Q: What does r2SCAN give for Sc3SnC (Pm-3m) (remark: without LO-TO splitting)?
A: The top zone-centre optical mode is 502 1/cm.

Q: What does r2SCAN give for Mo2RhNi intermetallic (Pmmm) (remark: without LO-TO splitting)?
A: The top zone-centre optical mode is 243 1/cm.

Q: What does r2SCAN give for Ni2Cd3 intermetallic (P-3m1) (remark: without LO-TO splitting)?
A: The top zone-centre optical mode is 210 1/cm.

Q: What does EAM (force field) give for MoPt2Ag intermetallic (P4/mmm) (remark: without LO-TO splitting)?
A: The top zone-centre optical mode is 197 1/cm.

Q: What does PBEsol give for perovskite GdScO3 (uniaxial strain ∥ [001]: -3%) (remark: without LO-TO splitting)?
A: The top zone-centre optical mode is 663 1/cm.
Measurements on unstrained GdScO3 (Pnma) find a highest zone-centre phonon of 669 cm⁻¹ (single crystal, polarized Raman scattering at room temperature).

Q: What does PBEsol give for Ba8Au2P (C2/m) (remark: without LO-TO splitting)?
A: The top zone-centre optical mode is 195 1/cm.

Q: What does PBEsol give for CaScTaIr2 intermetallic (I-4m2) (remark: without LO-TO splitting)?
A: The top zone-centre optical mode is 285 1/cm.

Task: estimate the r2SCAN result for the lithium iron titanium oxide LiFeTi2O6 (R3) (remark: not the ground state; without LO-TO splitting).
Answer: top zone-centre optical mode 736 1/cm

Task: estimate the PBEsol result for Hf2Sn intermetallic (I4/mmm) (remark: without LO-TO splitting).
Answer: top zone-centre optical mode 154 1/cm

Task: estimate the r2SCAN result for O7 Rb6 Si2 (P21/c) (remark: without LO-TO splitting).
Answer: top zone-centre optical mode 945 1/cm

Task: estimate the r2SCAN result for Ba4Ti11O26 (P1) (remark: without LO-TO splitting).
Answer: top zone-centre optical mode 910 1/cm

Q: What does LDA give for Y3Zn (P4/mmm) (remark: without LO-TO splitting)?
A: The top zone-centre optical mode is 149 1/cm.

Q: What does PBEsol give for CsRb2ReO4 (I-4) (remark: without LO-TO splitting)?
A: The top zone-centre optical mode is 842 1/cm.

Q: What does r²SCAN+rVV10 give for I1 Sb1 Se1 (Pnma) (remark: without LO-TO splitting)?
A: The top zone-centre optical mode is 219 1/cm.
When I1 Sb1 Se1 (Pnma) is measured, the highest zone-centre phonon is 207 cm⁻¹ (film, Raman).

Task: estimate the MACE-MPA-0 (machine-learned potential) result for C1 Ge3 Hf1 Nb1 Si2 (Cm) (remark: without LO-TO splitting).
Answer: top zone-centre optical mode 526 1/cm

Task: estimate the HSE06 result for tetragonal zircon BiVO4 (I41/amd) ((001) plane strained biaxially by +0.75%) (remark: without LO-TO splitting).
Answer: top zone-centre optical mode 898 1/cm
Experimentally, unstrained BiVO4 (I41/amd) has a highest zone-centre phonon of 858 cm⁻¹ (Raman).

Q: What does HSE06 give for the scandium yttrium aluminum nitride Sc2YAlN4 (P4mm) (at the lattice parameters of Sc2InAlN4) (remark: without LO-TO splitting)?
A: The top zone-centre optical mode is 840 1/cm.

Task: estimate the r2SCAN result for chenite (Pb4Cu(SO4)2(OH)6) (remark: without LO-TO splitting).
Answer: top zone-centre optical mode 3721 1/cm

Task: estimate the r2SCAN result for the cadmium oxide CdO (Fm-3m) (remark: without LO-TO splitting).
Answer: top zone-centre optical mode 264 1/cm
When it is measured, the highest zone-centre phonon is 262 cm⁻¹ (rocksalt, infrared measurements).

Task: estimate the MACE-MPA-0 (machine-learned potential) result for MoZn5 intermetallic (Cmmm) (remark: without LO-TO splitting).
Answer: top zone-centre optical mode 205 1/cm

Q: What does PBEsol+U give for the platinum chromium tantalum oxide PtCrTaO6 (P42nm) (remark: without LO-TO splitting)?
A: The top zone-centre optical mode is 819 1/cm.

Task: estimate the r²SCAN+rVV10 result for Bi2 S1 Se2 (R3m) (remark: without LO-TO splitting).
Answer: top zone-centre optical mode 242 1/cm

Task: estimate the r2SCAN result for Ag7In intermetallic (Fm-3m) (remark: without LO-TO splitting).
Answer: top zone-centre optical mode 165 1/cm

Task: estimate the r2SCAN result for TiPd4 intermetallic (I4/m) (at the lattice parameters of CrPd4) (remark: without LO-TO splitting).
Answer: top zone-centre optical mode 198 1/cm